Within r²SCAN+U, F6FeMn in P-421m is found to have a cell volume per atom of 13 Å³ per atom.
B2 NiAl in Pm-3m was studied in PBEsol, where its cell volume per atom equals 12 Å³ per atom. In experiments on NiAl (Pm-3m), the volume is 11.96 Å³/atom (diffraction).
AlIr2W in P4/mmm was studied in PBE, where its cell volume per atom equals 14 Å³ per atom.
Within PBEsol, Pd2GaAl in Fm-3m is found to have a cell volume per atom of 14 Å³ per atom.
RbBiO2 in R-3m was studied in r²SCAN+rVV10, where its cell volume per atom equals 18 Å³ per atom.
eta-AuSn4 in Ccce was studied in PET-OMat-S (machine-learned potential), where its cell volume per atom equals 26 Å³ per atom. Measurements on AuSn4 (Aea2) find a volume of 24.84 Å³/atom (diffraction).
Within PBE, B4LiN4 in P-6m2 is found to have a cell volume per atom of 9 Å³ per atom.
GeBiSbTe4 in P2/m was studied in rev-vdW-DF2, where its cell volume per atom equals 32 Å³ per atom.
BiLaRh in F-43m was studied in PBE, where its cell volume per atom equals 27 Å³ per atom.
AgCs2LiPo2 in Pmma was studied in r²SCAN+rVV10, where its cell volume per atom equals 39 Å³ per atom.
AgAuMg2Sb2 in P-4m2 was studied in PET-OMAD-S (machine-learned potential), where its cell volume per atom equals 23 Å³ per atom.
face-centered cubic palladium (+0.75% equibiaxial strain in (001)) was studied in r2SCAN, where its cell volume per atom equals 15 Å³ per atom. In the lab, unstrained Pd (Fm-3m) shows a volume of 14.75 Å³/atom (diffraction).
Ag3CuF6 in I4/m was studied in r2SCAN, where its cell volume per atom equals 13 Å³ per atom.
CaN in C2/m was studied in r²SCAN+rVV10, where its cell volume per atom equals 17 Å³ per atom.
Within PBE, titanium disulphide in P21/c is found to have a cell volume per atom of 18 Å³ per atom. As measured, TiS2 (C2/m) has a volume of 39.12 Å³/atom (diffraction).
aluminium orthovanadate in F-43m was studied in PBE0, where its cell volume per atom equals 21 Å³ per atom.
Zn2SeTe in P-4m2 was studied in MACE-MPA-0 (machine-learned potential), where its cell volume per atom equals 27 Å³ per atom.
Within PBEsol, AlB2-type yttrium disilicide is found to have a cell volume per atom of 19 Å³ per atom. Measurements on it find a volume of 17.71 Å³/atom (diffraction).
Cd2HLiPt3 in P4/mmm was studied in r2SCAN, where its cell volume per atom equals 14 Å³ per atom.
Within MACE-MPA-0 (machine-learned potential), CaCN2 in R-3m is found to have a cell volume per atom of 15 Å³ per atom. Experiment gives it a volume of 14.54 Å³/atom (diffraction).
Within PBEsol, C15 LaNi2 in Fd-3m is found to have a cell volume per atom of 16 Å³ per atom. In the lab, LaNi2 (Fd-3m) shows a volume of 16.80 Å³/atom (diffraction).
MgPdSc in P-62m was studied in PBE, where its cell volume per atom equals 20 Å³ per atom.
Within r2SCAN, Ca2Ge3Pt in Pmm2 is found to have a cell volume per atom of 22 Å³ per atom. Measurements on Ca2Ge3Pt (P6/mmm) find a volume of 21.75 Å³/atom (diffraction).
Within WC, SnPb3Te4 in Pm-3m is found to have a cell volume per atom of 33 Å³ per atom.
Within PBE, Fe2LaP2 in I4/mmm is found to have a cell volume per atom of 16 Å³ per atom.
Within r²SCAN+rVV10, Ca3GeSe4 in Pmn21 is found to have a cell volume per atom of 26 Å³ per atom.
Within r2SCAN, C15 Ir2Y is found to have a cell volume per atom of 18 Å³ per atom. Measurements on it find a volume of 17.75 Å³/atom (diffraction).
Within r2SCAN, copper(I) orthovanadate in I-42m is found to have a cell volume per atom of 11 Å³ per atom.
F3FrRa in R-3c was studied in r²SCAN+rVV10, where its cell volume per atom equals 26 Å³ per atom.
SbAlP2 in P3m1 was studied in PBEsol, where its cell volume per atom equals 25 Å³ per atom.
1T-palladium ditelluride (P = 2 GPa) was studied in PBE, where its cell volume per atom equals 24 Å³ per atom. When PdTe2 (P-3m1) at ambient pressure is measured, the volume is 23.90 Å³/atom (113 K, diffraction).
Within PBE, Be2CaGeSi in P4/nmm is found to have a cell volume per atom of 15 Å³ per atom.